First-principles data

Pd₂AgTl (P4/mmm, #123); DFT-r2SCAN; field gradient Vzz (Tl) -5.84 ×10²¹ V/m²; field gradient's asymmetry (Tl) 0.00
LaYS₂F₂ (P4mm, #99); DFT-r2SCAN; bulk over shear modulus 2.09; longitudinal sound speed 5.78 km/s; transverse sound speed 3.13 km/s; mean sound speed 3.49 km/s; Debye temperature 398 K; minimum lattice thermal conductivity 0.99 W/(m K)
LaFeRuP₂ (I-4m2, #119); DFT-r2SCAN; plasma frequency 3.27 eV; rms Fermi velocity 3.05 ×10⁵ m/s; resistivity times mean free path 15.7 ×10⁻¹⁶ Ω m²; lowest plasma frequency 3.08 eV; highest plasma frequency 3.61 eV; resistivity times mean free path along best axis 12.1 ×10⁻¹⁶ Ω m²
calcium ferrite-type CaAl₂O₄(001) (Pnma, #62), outermost layer O, subsurface CaO; DFT-r2SCAN; outer atoms move out from slab middle (O) -0.10 Å
A15 V₃Ir (Pm-3n, #223); BEEF-vdW; longitudinal speed of sound 6.16 km/s; transverse speed of sound 3.41 km/s; Debye temperature 471 K; vs measured: Debye temperature 445 K (calorimetric, specific heat)
Sr₂Pd₃BiSb₄ (P-4m2, #115); r2SCAN+rVV10; field gradient Vzz (Sr) 3.13 ×10²¹ V/m²; field gradient's asymmetry (Sr) 0.07; quadrupole coupling size (Sr) 23.1 MHz; highest NQR line (Sr) 3.85 MHz; field gradient Vzz (Bi) -17.8 ×10²¹ V/m²; field gradient's asymmetry (Bi) 0.00
CaMg₂In (F-43m, #216); DFT-r2SCAN; colour CIELAB (L*) 87; colour CIELAB (a*) -4; colour CIELAB (b*) -1; colour CIELAB (C*) 4
Au₁₄ZnSn (P4/mmm, #123); DFT-r2SCAN; electrons per atom (filled shells, Au 5d) 9.8; band centre from the Fermi level (filled shells, Au 5d) -4.48 eV; electrons per atom (filled shells, Zn 3d) 10; band centre from the Fermi level (filled shells, Zn 3d) -7.81 eV; electrons per atom (filled shells, Sn 5s) 1.6; band centre from the Fermi level (filled shells, Sn 5s) -7.82 eV
VTe₂ (vanadium ditelluride) (P6₃mc, #186); PBEsol+DMFT; largest lasting moment of a d shell in the paramagnet 0.922 μB; largest instantaneous moment of a d shell 2.111 μB; mass enhancement of the quasiparticles 1.884
W₆Mo(101) (I4/mmm, #139), 9.4 Å film; DFT-HSE06 (remark: doubtful: it includes the strain energy of another functional's geometry); surface energy 4.40 J/m2
FeRh₃Al₂ (P4/mmm, #123), +1.5% uniaxial strain along [100]; DFT-r2SCAN; volume 13.3 Å³/atom
K₂LaPuSe₄ (P2/m, #10); r2SCAN+rVV10 shifted to the HSE06 gap; refractive index at long wavelengths 2.22; electronic permittivity 4.91; refractive index at 589 nm 2.37; birefringence at long wavelengths 0.190; birefringence at 589 nm 0.321; onset of direct absorption at 1 per μm 2.41 eV
TaCuGaAl (Pmmm, #47); DFT-r2SCAN; absorption of a small sphere in water (400 to 700 nm) 12 μm²/μm³; absorption of a small sphere in water (700 to 1350 nm) 7.5 μm²/μm³
Sc2Ir3Ga (P-3m1); DFT-r2SCAN; plasma frequency 1.12 eV; rms Fermi velocity 4.37 ×10⁵ m/s; resistivity times mean free path 185 ×10⁻¹⁶ Ω m²; lowest plasma frequency 1.07 eV; highest plasma frequency 1.14 eV; resistivity times mean free path along best axis 183 ×10⁻¹⁶ Ω m²
Ge5As2Te8 (P-3m1), (0001) surface, ending in Te over As; r2SCAN+rVV10; cleavage energy 21.9 meV/Å²; tensile surface stress averaged over directions 0.3 N/m
CuMgGe₂O₆ (C2/c, #15); DFT-r2SCAN (remark: elastically unstable); density 4.96 g/cm³
CaZnAsF (P4/nmm); DFT (LDA) (remark: doubtful); hole mass (harmonic mean over directions) 0.335 m_e
Ga₂SeS₂ (Cc, #9), at 600 K; DFT-r2SCAN; lattice thermal conductivity within one 100 nm grain (a) 1.8 W/(m K); lattice thermal conductivity within one 100 nm grain (b) 1.6 W/(m K); lattice thermal conductivity within one 100 nm grain (c) 2.6 W/(m K)
InAl₄P₂As₃ (Imm2, #44), substitutional cadmium impurity at the aluminum site (site 1 of 4), 1 in 12; mBEEF (remark: doubtful: it includes the strain energy of another functional's geometry); substitution energy 1.97 eV
ordered Mg₀.₂₅Hg₀.₇₅As₄ (P1, #1), temperature: 600, bands: hse06, carriers: electrons, doping: 19; perturbation theory (r2SCAN); electronic permittivity, as AMSET was given it 14.3
Y₃SbTe₂ (P-3m1, #164); r2SCAN+rVV10; formation energy -1.53 eV/atom
(Nb₂O₅)₀.₂₆₅(TiO₂)₀.₅₂₉(Ta₂O₅)₀.₂₀₆ glass; r2SCAN+rVV10 (remark: a learned potential made the glass); density 5.13 g/cm³
Ba₂H₂O (Ibam, #72); r2SCAN+rVV10; nearest neighbours (Ba–O) 2.51 Å; nearest neighbours (Ba–H) 2.78 Å
Ba₃As₄O (P2₁/c, #14); r2SCAN+rVV10; electrons per atom (filled shells, Ba 5p) 5.9; band centre from the valence band top (filled shells, Ba 5p) -12.88 eV; electrons per atom (filled shells, As 4s) 1.7; band centre from the valence band top (filled shells, As 4s) -10.36 eV; electrons per atom (filled shells, As 4p) 3.8; band centre from the valence band top (filled shells, As 4p) -2.35 eV